Calculated properties

crystal  symmetry  system  observed  method  remark  result
BeCO3·H2O  Cc, no. 9  -  -  HSE06 hybrid DFT  -  E_f -1.64 eV/atom
CdSe  Fm-3m  -  CdSe (P63mc): volume = 28.05 Å³/atom (diffraction)  HSEsol  -  V/N 22.1 Å3/atom
BaLa2O4  Fd-3m, no. 227  -  -  r2SCAN meta-GGA  -  calculated smallest direct band-gap energy E_g,dir 3.95 eV
CSi7  P3m1, no. 156  -  -  PET-OMAD-S (machine-learned potential)  -  bulk elastic modulus 99 GPa
KLiTe  P4/nmm, no. 129  -  -  r2SCAN meta-GGA  -  bulk elastic modulus 21 GPa
NaFe3H6  C2/m, no. 12  -  -  r2SCAN meta-GGA  -  density 3.46 g/cc; energy relative to the most stable decomposition products 77 meV per atom; cohesion energy 2.91 eV/atom; electronic density of states at the Fermi level N(E_F) 0.21 per eV per atom
rock-salt SrO  Fm-3m  -  shear modulus = 59 GPa (rocksalt), Young's modulus = 143 GPa (cubic, 293 K, polycrystal average from single-crystal data), C11 = 160.1 GPa (rock salt, single crystal), C12 = 43.5 GPa (cubic, single crystal, 300 K)  DFT (PBEsol)  -  m_h* (harmonic average over directions) 0.805 m₀; VRH shear modulus G 59.48 GPa; Hill Young's modulus E_H 147.3 GPa; second-order elastic constant C11 185.6 GPa; second-order elastic constant C12 47.96 GPa
tetragonal strontium magnesium tungstate  -  start: r²SCAN  optical gap = 3.6 eV (onset of absorption, approximate)  GW (G₀W₀@r²SCAN)  -  calculated energy band gap 5.04 eV
Cu3Au-type Pt3Pb  -  -  -  DFT-LDA  without LO-TO splitting  highest optical phonon frequency at Γ 162 1/cm
SiGe  P-6m2  -  -  SevenNet-l3i5 (machine-learned potential)  -  V/N 22.0 Å3/atom
LiAgGe  P6_3/mmc, no. 194  -  -  DFT (PBEsol)  -  E_f -0.19 eV/atom
SrTi2ZrO6  P4/mmm, no. 123  -  -  DFT (PBE)  doubtful  maximum spin magnetic moment on a single atom 0.178 μB
YScN2  P3m1, no. 156  -  -  PET-OMAD-S (machine-learned potential)  without LO-TO splitting  highest optical phonon frequency at Γ 550 1/cm
kesterite Ag2ZnGeS4  I-4  In substituting for Ge, 1 in 4  -  DFT (PBEsol)  doubtful  net magnetic moment of the simulation cell (spin only) 0.449 μB; maximum spin magnetic moment on a single atom 0.021 μB
CsFeF4  P4/nmm, no. 129  -  -  a test of r²SCAN+U's magnetic order (no splitting calculated)  -  average altermagnetic splitting ⟨ΔE⟩ from HSE06 0.000 eV
lithium tetraselenophosphate (Li3PSe4)  P-43m, no. 215  -  -  the Bethe-Salpeter equation (on r²SCAN's bands)  -  Bethe-Salpeter binding energy E_b of the first singlet exciton 1.303 eV; splitting between the lowest singlet and the lowest bright exciton 795 meV; total oscillator strength density of the lowest-lying bright exciton 0.43 per nm³; f_osc (first bright exciton, optimal polarization) 0.4 per nm³; energy of the lowest singlet exciton relative to the lowest triplet 332.6 meV
KMo3S3  P6_3/m, no. 176  -  -  r2SCAN meta-GGA  -  density 4.68 g/cc; energy relative to the most stable decomposition products -89 meV per atom; cohesion energy 4.75 eV/atom
SrRh6As4  P-6m2, no. 187  -  -  r²SCAN with spin-orbit coupling  -  mean spin-splitting energy ⟨ΔE⟩ at E_F (r²SCAN) 18 meV
4H-tin disulfide  -  two-dimensional crystal, 3 layers  -  PET-OMAD-S+D3(BJ) (machine-learned potential)  -  cleavage energy E_cl 0.53 J m⁻²
rubidium tetraselenotungstate (Rb2WSe4)  Pnma, no. 62  compare: mixture  -  RPBE  -  E_g (RPBE) 1.60 eV
Ba2ZnN2  I4/mmm, no. 139  -  -  HSE06 hybrid DFT  -  calculated energy band gap 1.28 eV
GaS  R-3m  +2.4% biaxial strain in the (0001) plane  -  DFT-LDA  -  m_h* (harmonic average over directions) 0.293 m₀; E_strain 10.07 meV per atom; average in-plane stress (tensile positive) 3.126 GPa
BaAlAsO3F2  P-62c, no. 190  -  -  PBE+D4  -  m_h* (harmonic average over directions) 5.327 m₀
SrCaW2O8  I-4, no. 82  -  -  DFT (PBEsol)  doubtful  electron effective mass 2.98 m₀